Measurements on unstrained SiO2 (quartz, P3121) find a band gap of 9.0 eV (approximate).
Task: estimate the DFT-PBEsol result for low quartz (SiO2) (+3.6% biaxial strain in the (0001) plane, other dimensions held).
Answer: calculated band gap 5.50 eV

Task: estimate the DFT-HSE06 result for C1 Cd1 O3 (R32, rhombohedral).
Answer: calculated band gap 4.60 eV

Q: What does DFT-r2SCAN give for C4 Ge1 Ta5 (R3m, rhombohedral)?
A: The calculated band gap is 0.00 eV.

Task: estimate the DFT-HSE06 result for the (010) face of sinoite (Si2N2O) (8.3 Å film).
Answer: calculated band gap 4.33 eV

Q: What does DFT-HSE06 give for Ag1 F6 Rb2 Sc1 (Fm-3m, cubic)?
A: The calculated band gap is 5.20 eV.

Q: What does GW (G0W0@r2SCAN) give for PtAsP (P213)?
A: The calculated band gap is 1.09 eV.

Task: estimate the GW (G0W0@PBE) result for AlBNP (P3m1).
Answer: calculated band gap 2.10 eV

Experiment gives TiS2 (P-3m1) a band gap of 0.3 eV (give or take 0.1, an indirect gap, at an unstated temperature, by angle-resolved photoemission, on a nearly stoichiometric sample).
Task: estimate the HSEsol result for cubic TiS2 (Fd-3m).
Answer: calculated band gap 0.19 eV

Task: estimate the DFT-PBEsol result for NbNiSi4 (F222).
Answer: calculated band gap 0.00 eV

Q: What does GW (G0W0@PBE) give for cubic antiperovskite Na3OCl?
A: The calculated band gap is 4.16 eV.

Task: estimate the DFT (LDA) result for Bi1 H3 (Pm-3m, cubic).
Answer: calculated band gap 0.00 eV

Task: estimate the DFT-HSE06 result for Cd1 F6 Sn1 (R-3, rhombohedral).
Answer: calculated band gap 6.25 eV

Q: What does DFT-HSE06 give for HgMnS2 (R3m)?
A: The calculated band gap is 1.63 eV.

Task: estimate the DFT-HSE06 result for Sc1 Se2 Tl1 (R-3m, rhombohedral).
Answer: calculated band gap 1.06 eV

When RbCl (Fm-3m) at ambient pressure is measured, the band gap is 8.3 eV.
Task: estimate the AM05+SOC result for rock-salt RbCl (Fm-3m) (at 2 GPa).
Answer: calculated band gap 5.37 eV

In experiments on CdSe (F-43m), the band gap is 1.7 eV (zincblende, 300 K).
Q: What does HSE06@PBE give for zinc-blende CdSe (F-43m)?
A: The calculated band gap is 1.40 eV.

As measured, Br1 In1 (Cmcm) has a band gap of 2.13 eV (an indirect exciton gap, at 2 K, by wavelength-modulated absorption, on a single crystal).
Q: What does an optimally tuned hybrid with spin-orbit coupling give for Br1 In1 (Cmcm, orthorhombic)?
A: The calculated band gap is 1.74 eV.

Experiment gives HgIn2S4 (spinel, Fd-3m) a band gap of 2.0 eV (300 K, direct, optical).
Q: What does DFT-HSE06 give for HgIn2S4 (P21/m)?
A: The calculated band gap is 1.49 eV.

Q: What does HSE06@PBE give for Mg2 Sb2 Sr1 (P-3m1, trigonal) (on the lattice of CaMg2Sb2)?
A: The calculated band gap is 1.23 eV.

Task: estimate the DFT-HSE06 result for In1 N4 Ta1 Ti1 (Ima2, orthorhombic).
Answer: calculated band gap 1.70 eV

Q: What does DFT-r2SCAN give for Ba1 F1 N3 (P4/nmm, tetragonal)?
A: The calculated band gap is 4.70 eV.

Q: What does DFT-r2SCAN give for YMn2GeSi (I4mm)?
A: The calculated band gap is 0.00 eV.

When KBr (Fm-3m) is measured, the band gap is 7.4 eV.
Q: What does HSE06@PBE give for B1 KBr?
A: The calculated band gap is 5.62 eV.

In the lab, unstrained AlAs (zinc blende, F-43m) shows a band gap of 2.15 eV (300 K, indirect).
Q: What does DFT (LDA) give for zinc-blende AlAs (F-43m, cubic) (-1.5% biaxial strain in the (001) plane)?
A: The calculated band gap is 1.38 eV.

Measurements on NbN (phase not stated) at ambient pressure find a band gap of 0 eV (a metal, no gap).
Task: estimate the LDA (VWN) result for WC-type NbN (at 1.5 GPa).
Answer: calculated band gap 0.00 eV

Q: What does DFT-HSE06 give for ordered Sc0.5In0.5N (P-4m2, tetragonal)?
A: The calculated band gap is 2.38 eV.

Q: What does HSEsol give for breithauptite (NiSb) (P63/mmc)?
A: The calculated band gap is 0.00 eV.

Measurements on CaS (Fm-3m) find a band gap of 4.41 eV.
Task: estimate the DFT-HSE06 result for oldhamite (CaS).
Answer: calculated band gap 3.50 eV

Q: What does DFT-HSE06 give for a freestanding sheet of O1 Pb1?
A: The calculated band gap is 3.36 eV.

Q: What does HSE06+D3 give for Cl14 Po3 Zr3 (P2, monoclinic)?
A: The calculated band gap is 1.73 eV.

Task: estimate the optB88-vdW result for Tl2BaSe2 (R-3m).
Answer: calculated band gap 1.54 eV

When W0.5Mo0.5SeS (alloy, P63/mmc) is measured, the optical gap is 1.74 eV (nanostructure, UV-Vis absorbance).
Task: estimate the r2SCAN+D4 result for ordered W0.5Mo0.5SeS (P-6m2, hexagonal).
Answer: calculated band gap 0.91 eV